Compound & Space group & Case & experiment & Method & Surface ionization energy [eV] \\
\hline
CoGeLi$_{2}$S$_{4}$(011) & Pc & a half layer of Li termination above S, from the bulk band edges & - & HSE06 & 6.72 \\
BaO$_{8}$TiV$_{2}$(0001) & P$\bar{3}$m1 & a half layer of Ba termination above O, from the bulk band edges & - & r2SCAN & 5.65 \\
BaY2O4 & Fd-3m & (100) surface, ending in half a plane of Ba over 2 O, from the bulk band edges & - & r2SCAN & 4.49 \\
BaGa2O3S & Imm2 & (100) surface, ending in Ba2O2 over Ga2S, from the bulk band edges & - & r2SCAN & 4.63 \\
O$_{6}$RhSrTe(10$\bar{1}$1) & P312 & O termination above O and Te, from the bulk band edges & - & r2SCAN & 5.96 \\
rutile (O$_{2}$Ti) & - & (101) surface, O termination above Ti, from the bulk band edges & O2Ti (P42/mnm): surface ionisation energy = 8 eV ((110) face) & r2SCAN & 6.95 \\
Mn2As2O7 & C2/m & (001) surface, ending in half a plane of Mn over 2 O, from the bulk band edges & - & HSE06 & 7.16 \\
La$_{2}$O$_{5}$Si(10$\bar{1}$) & P2$_{1}$/c & O termination above O and La, from the bulk band edges & - & r2SCAN & 6.48 \\
O$_{5}$SSn(011) & Pnma & - & - & r2SCAN & 9.40 \\
Bi$_{2}$O$_{11}$Ti$_{4}$(110) & C2/m & Bi termination above O, from the bulk band edges & - & r2SCAN & 6.26 \\
Mg$_{4}$SSe$_{3}$(010) & Pmn2$_{1}$ & Mg$_{2}$SeS termination above Mg$_{2}$Se$_{2}$, from the bulk band edges & - & r2SCAN+rVV10 & 6.59 \\
KCdZn2(BO3)2F & P-31c & (0001) surface, ending in half a plane of KF over Zn, from the bulk band edges & - & r2SCAN & 5.34 \\